We ran DFT (LDA) on antifluorite magnesium silicide and found that its longitudinal wave velocity of the polycrystalline aggregate is 7.703 km/s, its vt (polycrystal) is 4.793 km/s and its elastic Debye temperature θD is 574.4 K. When it is measured, the Debye temperature is 578 K (from elastic constants, from measured elastic constants).